DFT results

F-43m YNiBi(110) on P42/mnm TiO2(110) by r2SCAN+rVV10 -> work of separation 1.57 J/m², shortest distance across 2.11 Å, interface dipole -1.17 eV
Cu3NbSe2S2 in #35, fluorine replacing sulfur (F_S) by r2SCAN with HSE06 band edges -> unpaired electrons (charge +1) 0.00, unpaired electrons (charge 0) 1, unpaired electrons (charge -1) 0.00
C12H12FNO3 in P-1 by r2SCAN+rVV10 -> calculated band gap 2.52 eV
Ca2BN2F in #62, hole-type charge carriers by HSE06 + SOC -> Seebeck coefficient at 300 K (doping 1e+18 per cm³) 522 μV/K, Seebeck coefficient at 300 K (doping 1e+19 per cm³) 325 μV/K, Seebeck coefficient at 300 K (doping 1e+20 per cm³) 145 μV/K, Seebeck coefficient at 300 K (doping 1e+21 per cm³) 32 μV/K
RbLaSnS4 in P21/m by r2SCAN+rVV10 -> field gradient Vzz (Rb) 1.83 ×10²¹ V/m², field gradient's asymmetry (Rb) 0.50, quadrupole coupling size (Rb) 5.90 MHz, highest NQR line (Rb) 3.07 MHz, field gradient Vzz (La) 10.4 ×10²¹ V/m², field gradient's asymmetry (La) 0.96
LaZnSn in #194 by r2SCAN meta-GGA -> quadrupole coupling size (Zn) 5.67 MHz, highest NQR line (Zn) 1.70 MHz, field gradient Vzz (Sn) -4.93 ×10²¹ V/m², field gradient's asymmetry (Sn) 0.00
Rb(O2)3F2 in #12 by r2SCAN+rVV10 -> net moment 0.00 μB/atom
Zn5S3Te2 in C2, +3% uniaxial strain along [010], other dimensions held by HSE06 hybrid DFT -> lowest optical phonon at the zone centre (negative if imaginary) 75.33 cm⁻¹
Y3Cu3Sb4 in #220, zirconium replacing yttrium (Zr_Y) by r2SCAN with HSE06 band edges -> transition level above valence band (+1/0) 0.62 eV, transition level below conduction band (+1/0) 0.01 eV
SrSnF6 in #148 by G₀W₀@r2SCAN (with r2SCAN's spin-orbit coupling added) -> calculated least direct gap by G0W0 with spin-orbit coupling 9.91 eV, calculated excess of the least direct gap over the band gap by G0W0 with spin-orbit coupling 0.02 eV
C15 ScIr2 by r2SCAN meta-GGA -> bulk modulus 236 GPa
Cu6Zn8Al in R-3 by r2SCAN meta-GGA -> electrons per atom (filled shells, Cu 3d) 9.8, band centre from the Fermi level (filled shells, Cu 3d) -3.48 eV, electrons per atom (filled shells, Zn 3d) 10, band centre from the Fermi level (filled shells, Zn 3d) -7.35 eV, electrons per atom (filled shells, Al 3p) 3.0, band centre from the Fermi level (filled shells, Al 3p) -3.72 eV
Sr4Nb2O9 in #2 by r2SCAN meta-GGA -> elastic constant (C11) 166 GPa, elastic constant (C12) 93.4 GPa, elastic constant (C13) 79.0 GPa, elastic constant (C22) 178 GPa, elastic constant (C23) 90.5 GPa, elastic constant (C33) 192 GPa
CuFeCr4Se8 in F-43m, at 600 K by r2SCAN meta-GGA -> frequency below which heat is carried (50%) 46 cm-1, frequency below which heat is carried (90%) 91 cm-1
Rb2Zn5As4 in Cmcm, (100) surface by r2SCAN meta-GGA -> surface ionization energy 2.67 eV
Ru3IrO8 in #71 by r2SCAN+DMFT at 600 K -> magnetic ions' share of the states at the poorer edge of the gap by DMFT, taken as 0 if there is no gap or a wide band sets it 0.00 %
BaCd3O4 in #65 by OFR2 -> density of states within about 0.2 eV of the Fermi level 0.133 states/eV per atom
NaCl-type lithium hydride by rev-vdW-DF2 -> longitudinal speed of sound 10.6 km/s, transverse speed of sound 7.23 km/s, Debye temperature 1168 K; vs experiment: longitudinal speed of sound 10.05 km/s (polycrystal, 298 K, 7Li isotope, ultrasound), transverse speed of sound 7.18 km/s (polycrystal, 298 K, 6Li isotope, ultrasound), Debye temperature 1135 K (from elastic constants, from ultrasonic elastic constants)
MgZr2 in #12, (10-11) surface, slab thickness = 8.2 Å by r2SCAN meta-GGA -> mean distance to the nearest neighbour 3.073 Å, distance between the film's outermost nuclei 6.213 Å, shortest distance between two atoms 2.980 Å
Mg3Ta6O11 in #164, 300 K by r2SCAN meta-GGA -> lattice thermal conductivity 17 W/(m K), isotopically pure lattice thermal conductivity 18 W/(m K), lattice thermal conductivity in 100 nm grains 6.9 W/(m K), lattice thermal diffusivity 6.4 mm²/s, isochoric heat capacity 2.71 MJ/(m³ K), heat capacity weighted anharmonic linewidth percent of frequency 0.88
AlAs (110) covered by Nb2O5 (001) by r2SCAN+rVV10 -> work of separation 1.16 J/m², shortest distance across 1.75 Å, interface dipole 0.26 eV
Na2Ga2Te3 in C2/m by r2SCAN+rVV10 -> calculated least direct gap 1.59 eV, calculated band gap with spin-orbit coupling 1.47 eV
CrNbS5 in #11, 300 K by r2SCAN+rVV10 -> median free path (heat carriers) 37 nm, median speed (heat carriers) 2.5 km/s, median lifetime (heat carriers) 14 ps
Ba2MgAsP in Cmc21 by HSE06 + SOC -> undoped Seebeck coefficient (a, 900 K) -300 μV/K, undoped Seebeck coefficient (b, 900 K) -274 μV/K, undoped Seebeck coefficient (c, 900 K) -318 μV/K